DFT results

compound  symmetry  functional  V(300 K) from PBEsol including phonons [Å3/atom]  observed
SrBa$_7$  Im$\bar{3}$m, no. 229  PBEsol, at 300 K with vibrations  58.17  -
V$_3$P  Pm$\bar{3}$n, no. 223  PBEsol, at 300 K with vibrations  12.03  -
Tl$_7$Hg$_3$  P6$_3$mc, no. 186  PBEsol, at 300 K with vibrations  28.76  -
Dy2Tl5In  I4/mmm  PBEsol, at 300 K with vibrations  25.59  -
elpasolite-type FeLiK$_2$F$_6$  Fm$\bar{3}$m, no. 225  PBEsol, at 300 K with vibrations  13.30  -
ThP$_2$  Pnma, no. 62  PBEsol, at 300 K with vibrations  21.21  -
LaC8  P6/mmm  PBEsol, at 300 K with vibrations  11.24  -
rock salt ScP  Fm$\bar{3}$m, no. 225  PBEsol, at 300 K with vibrations  18.28  volume = 18.74 Å³/atom (diffraction)
Na3W4O12  Im-3  PBEsol, at 300 K with vibrations  12.10  -
TcScY$_2$  Pnma, no. 62  PBEsol, at 300 K with vibrations  24.46  -
GaTiCu$_2$  Fm$\bar{3}$m, no. 225  PBEsol, at 300 K with vibrations  13.25  -
AlB2-type HfB2  P6/mmm  PBEsol, at 300 K with vibrations  9.83  volume = 9.90 Å³/atom (diffraction)
MgS  F-43m  PBEsol, at 300 K with vibrations  22.75  MgS (Fm-3m): volume = 17.61 Å³/atom (diffraction)